1. BaPdPtO6 (space group P312): DFT (r2SCAN) molar heat capacity at constant volume at 50 K 36.9 J/(mol K), molar heat capacity at constant volume at 100 K 75.6 J/(mol K), molar heat capacity at constant volume at 200 K 135.9 J/(mol K), molar heat capacity at constant volume at 298 K 171.0 J/(mol K), molar heat capacity at constant volume at 600 K 207.9 J/(mol K), molar heat capacity at constant volume at 1000 K 218.7 J/(mol K)
2. Ni3Si2 (space group R-3m): PBEsol+DMFT Sommerfeld coefficient γ 8.065 mJ/(mol K²)
3. La3Rh4Si4 (space group I-43m): DFT (r2SCAN) energy above the ground-state hull 97 meV/atom, cohesive energy 5.74 eV atom⁻¹, total density of states (TDOS) at E_F 0.89 per eV per atom, Sommerfeld parameter γ from the bare DOS at E_F 23.2 mJ/(mol K²), crystal density 7.24 g/cc
4. ZrNbSb (space group I4/mmm), -1% (100) biaxial strain: PBEsol+DMFT Sommerfeld coefficient γ 3.801 mJ/(mol K²)
5. C1b MnPtSn: r2SCAN, harmonic, at constant volume molar heat capacity at constant volume at 298 K (harmonic, r²SCAN) 72.0 J/(mol K)
6. Ba2Mg5Ag4 (space group Fmmm): DFT (r2SCAN) energy above the ground-state hull 50 meV/atom, cohesive energy 2.35 eV atom⁻¹, total density of states (TDOS) at E_F 0.43 per eV per atom, Sommerfeld parameter γ from the bare DOS at E_F 11.1 mJ/(mol K²), crystal density 4.69 g/cc
7. ScCoIrGa (space group F-43m): DFT (r2SCAN) energy above the ground-state hull 84 meV/atom, cohesive energy 5.31 eV atom⁻¹, total density of states (TDOS) at E_F 0.28 per eV per atom, Sommerfeld parameter γ from the bare DOS at E_F 2.68 mJ/(mol K²), crystal density 10.57 g/cc, spin-orbit-corrected formation energy per atom -0.615 eV atom⁻¹
8. Li2MgHg4Cd (space group R-3m): DFT (r2SCAN) energy above the ground-state hull 3 meV/atom, cohesive energy 1.23 eV atom⁻¹, total density of states (TDOS) at E_F 0.25 per eV per atom, Sommerfeld parameter γ from the bare DOS at E_F 4.80 mJ/(mol K²), crystal density 9.93 g/cc, spin-orbit-corrected formation energy per atom -0.300 eV atom⁻¹
9. yttrium trichloride (YCl3) (space group C2/m): r2SCAN+rVV10 molar heat capacity at constant volume at 50 K 35.6 J/(mol K), molar heat capacity at constant volume at 100 K 64.0 J/(mol K), molar heat capacity at constant volume at 200 K 87.2 J/(mol K), molar heat capacity at constant volume at 298 K 93.6 J/(mol K), molar heat capacity at constant volume at 600 K 98.0 J/(mol K), molar heat capacity at constant volume at 1000 K 99.2 J/(mol K) [experiment: heat capacity = 98.4 J/(mol K) (298.15 K, vacuum adiabatic calorimetry)]
10. CoV (space group Pm-3m): PBEsol+DMFT Sommerfeld coefficient γ 26.10 mJ/(mol K²)
11. Zn3InGaO6 (space group R3m): DFT (r2SCAN) 50 K vibrational entropy 14 J/(mol K), 100 K vibrational entropy 56 J/(mol K), 200 K vibrational entropy 146 J/(mol K), 298 K vibrational entropy 223 J/(mol K), 600 K vibrational entropy 392 J/(mol K), 1000 K vibrational entropy 526 J/(mol K)
12. Sr2CuAg3 (space group Fmmm): DFT (r2SCAN) energy above the ground-state hull 39 meV/atom, cohesive energy 2.88 eV atom⁻¹, total density of states (TDOS) at E_F 0.36 per eV per atom, Sommerfeld parameter γ from the bare DOS at E_F 5.04 mJ/(mol K²), crystal density 6.09 g/cc
13. CaCoNiP2 (space group I-4m2): DFT (r2SCAN) energy above the ground-state hull 8 meV/atom, cohesive energy 4.53 eV atom⁻¹, total density of states (TDOS) at E_F 0.27 per eV per atom, Sommerfeld parameter γ from the bare DOS at E_F 3.15 mJ/(mol K²), crystal density 5.19 g/cc
14. Nb2CoSi2 (space group C2/m), (010) surface, 3.7 Å film: PBEsol+DMFT Sommerfeld coefficient γ 12.530 mJ/(mol K²)
15. Sr3Pd2Sn4 (space group C2/m): DFT (r2SCAN) energy above the ground-state hull 37 meV/atom, cohesive energy 3.69 eV atom⁻¹, total density of states (TDOS) at E_F 0.24 per eV per atom, Sommerfeld parameter γ from the bare DOS at E_F 5.13 mJ/(mol K²), crystal density 6.47 g/cc, spin-orbit-corrected formation energy per atom -0.729 eV atom⁻¹
16. SrAgGa2 (space group R-3m): DFT (r2SCAN) energy above the ground-state hull 100 meV/atom, cohesive energy 2.94 eV atom⁻¹, total density of states (TDOS) at E_F 0.44 per eV per atom, Sommerfeld parameter γ from the bare DOS at E_F 4.16 mJ/(mol K²), crystal density 5.80 g/cc